First-principles data

ZrNb₂WC₄ (space group C2/m, #12); PBEsol+DMFT; electronic specific heat coefficient: 7.544 mJ/(mol K²)
ZrCo6P4 (space group P-6m2), +1.2% biaxial strain in the (10-10) plane; PBEsol+DMFT; electronic specific heat coefficient: 26.04 mJ/(mol K²)
CaFeNiSi₂ (space group I4̄m2, #119); PBEsol+DMFT; electronic specific heat coefficient: 7.275 mJ/(mol K²)
NiAs-type iron telluride (FeTe); PBEsol+DMFT; electronic specific heat coefficient: 38.82 mJ/(mol K²) [expt.: FeTe (P4/nmm): Sommerfeld coefficient = 33.4 mJ/(mol K²) (with 8 to 12% excess iron, at a low temperature, from the heat capacity, on a single crystal)]